{"formula": "hexagonal AuLaSn", "sg": "P63mc", "case": "fixed LaAuGe cell", "xc": "RPBE", "remark": "doubtful", "electronic DOS in a window of about ±0.2 eV centered on the Fermi energy [states/eV per atom]": 0.311}
{"formula": "rhombohedral RbTe2Y", "sg": "R-3m", "xc": "DFT (PBEsol)", "calculated energy gap [eV]": 1.13}
{"formula": "cubic AcNaRh4", "sg": "F-43m", "xc": "the learned potential PET-MAD, at its own relaxed structure and not DFT's", "V_0 (MLIP-relaxed structure) [Å³ per atom]": 18.39, "MLIP formation energy (MLIP-relaxed structures) [eV atom⁻¹]": -0.248, "energy relative to competing phases from a machine-learning potential at its own optimized geometries [meV atom⁻¹]": 51}
{"formula": "tetragonal C2NbTi", "sg": "I41/amd", "xc": "PET-OMAD-S (machine-learned potential)", "lowest Γ-point phonon frequency excluding acoustic modes (imaginary reported as negative) [cm⁻¹]": 219.9}
{"formula": "cubic Li8O3Se", "sg": "Pm-3m", "xc": "RPBE", "electron effective mass [m₀]": 0.56}
{"formula": "trigonal BBeF5", "sg": "P31c", "xc": "r2SCAN meta-GGA", "E_f [eV atom⁻¹]": -3.20}
{"formula": "Cs2TlGaF6", "sg": "Fm-3m", "xc": "HSE06 hybrid DFT", "calculated energy gap [eV]": 6.14}
{"formula": "NH4I7", "sg": "R3m", "xc": "HSE06 hybrid DFT", "calculated energy gap [eV]": 1.99}
{"formula": "zinc-blende AlP", "sg": "F-43m", "case": "+3% biaxial strain in the (001) plane", "xc": "PET-OMAD-S (machine-learned potential)", "volume per atom [Å³ per atom]": 21.0}
{"formula": "YbIBr", "sg": "I4/m", "xc": "r2SCAN+rVV10", "magnetization M [μB/atom]": 0.00}
{"formula": "orthorhombic La2O3", "sg": "Cmc21", "xc": "r2SCAN meta-GGA", "remark": "without LO-TO splitting", "highest-frequency Γ mode without LO–TO splitting [cm⁻¹]": 518, "measured": "La2O3 (P-3m1): highest zone-centre phonon 408 cm⁻¹ (single crystal, Raman spectroscopy)"}
{"formula": "orthorhombic BaGe", "sg": "Cmcm", "xc": "PET-OMat-S (machine-learned potential)", "volume per atom [Å³ per atom]": 34.1, "measured": "volume 32.45 Å³/atom (diffraction)"}
{"formula": "tetragonal GeNb2Ta", "sg": "P42/mmc", "xc": "linear response in r2SCAN", "electron-phonon coupling constant λ": 1.47}
{"formula": "orthorhombic Br2IMgTl", "sg": "Pnma", "xc": "r2SCAN+rVV10", "volume per atom [Å³ per atom]": 30.3}
{"formula": "tetragonal CuH6LiSr2", "sg": "I4/mmm", "xc": "r2SCAN meta-GGA", "E_f [eV atom⁻¹]": -0.48}
{"formula": "tetragonal CdSe2Zn", "sg": "P-4m2", "xc": "DFT (PBEsol)", "lattice parameter a [Å]": 4.125, "lattice parameter c [Å]": 5.919, "D_calc [g cm⁻³]": 5.535, "average nearest-neighbor distance [Å]": 2.500}
{"formula": "cubic Co3Cu", "sg": "Pm-3m", "xc": "MACE-MPA-0 (machine-learned potential)", "volume per atom [Å³ per atom]": 11.2}
{"formula": "B6As", "sg": "R-3m", "xc": "DFT (PBEsol)", "remark": "without LO-TO splitting", "highest-frequency Γ mode without LO–TO splitting [cm⁻¹]": 1018}
{"formula": "orthorhombic GeLiMn2", "sg": "Cmcm", "xc": "DFT (PBE)", "E_f [eV atom⁻¹]": -0.06}
{"formula": "Pb3CdS4", "sg": "R-3m", "case": "on the lattice of Pb3CdSe4", "xc": "DFT (PBEsol)", "calculated energy gap [eV]": 0.69}
{"formula": "Nb3GaB5", "sg": "P-62m", "xc": "r2SCAN meta-GGA", "hyperbolic bandwidth [eV]": 0.00, "C*": 11, "L*": 83, "a* (+ red, − green)": 2, "CIELAB yellow-blue coordinate b*": 11, "lowest principal plasma energy [eV]": 5.28}
{"formula": "trigonal ITeZr", "sg": "P3m1", "xc": "vdW-DF3-opt2", "D_calc [g cm⁻³]": 6.30, "ΔE vs. competing phases [meV atom⁻¹]": 76, "D(E_F) [per eV per atom]": 0.70}
{"formula": "hexagonal Al3NiTi2", "sg": "P63/mmc", "xc": "r2SCAN meta-GGA", "E_f [eV atom⁻¹]": -0.54}
{"formula": "tetragonal HgO2Rb2", "sg": "I4/mmm", "xc": "DFT (PBE)", "E_f [eV atom⁻¹]": -1.04}